Computed values

Crystal	Space group	Case	measured	Method	Volume [Å³ per atom]
Heusler Ru₂TiAl	-	-	-	r²SCAN	13.9
Cs₂LiAlF₆	R3̄m	-	-	r²SCAN	15.4
Sr2Cu3O5	Cmmm	-	-	vdW-DF-cx	13.0
Zr₂B	R3̄m	-	-	r²SCAN	17.0
KMnP	P4/nmm	-	volume = 23.36 Å³/atom (diffraction)	r2SCAN+rVV10	22.3
CaPo	Fm-3m	-	-	HSEsol	34.0
Pt3VO8	P-3m1	-	-	r²SCAN	12.1
CsCdSb	P4/nmm	-	-	r²SCAN	37.1
B2 ScAg	Pm3̄m	-	volume = 19.86 Å³/atom (diffraction)	LDA	18.6
Li₂O	Fm3̄m	at 2.5 GPa	Li2O (Fm-3m) at ambient pressure: volume = 8.22 Å³/atom (diffraction)	PBEsol	7.8
WS2	R3m	-	volume = 17.74 Å³/atom (diffraction)	HSE06+D3	16.7
half-Heusler LuNiSb	F-43m	-	volume = 20.04 Å³/atom (diffraction)	PBEsol	19.7
ZrNiAl	P-62m	-	-	r²SCAN	15.8
vacancy-ordered double perovskite Cs₂PdCl₆	-	-	-	PBE	32.8
AcTaO₄	C2/c	-	-	r²SCAN	15.1
Lu₃FeO₆	Amm2	-	-	r²SCAN	12.2
KICl₂	Pbca	-	KICl2 (P21/c): volume = 33.47 Å³/atom (diffraction)	r2SCAN+rVV10	31.6
B2 CoAl	-	-	-	r²SCAN	11.3
KURuO₆	F4̄3m	-	-	r2SCAN+U	14.3
BiSn₃Se₄Br	Cm	-	-	r2SCAN+rVV10	29.8
KZnAs	P6₃/mmc	-	volume = 26.43 Å³/atom (diffraction)	PBEsol	25.8
CePtN	R3̄m	-	-	r²SCAN	18.6
RuIr3	Pm-3m	-	-	PBE	14.3
CsInTe2	I4/mcm	-	CsInTe2 (C2/c): volume = 42.56 Å³/atom (293 K, diffraction)	HSE06	40.9
BiGeTe3	P21/c	-	-	r2SCAN+D4	33.5
CsSb₄O₆Cl	P6/mmm	-	-	r2SCAN+rVV10	22.6
InBN₂	P4̄m2	under biaxial strain of -1% in the (001) plane	-	PBE	10.2
Hg₃ZnS₂Cl₄	P6₃mc	-	-	r²SCAN	25.7
In₂GaP₃	P3̄m1	-	-	RPBE+D3	19.7
cubic CsO4Cl	F-43m	-	volume = 21.01 Å³/atom (diffraction)	PBEsol	20.2
GaAlO3	R3m	-0.5% biaxial strain in the (0001) plane	-	r2SCAN+D3(BJ)	10.0
Rb2CdBr4	I4/mmm	-	-	r2SCAN+rVV10	35.8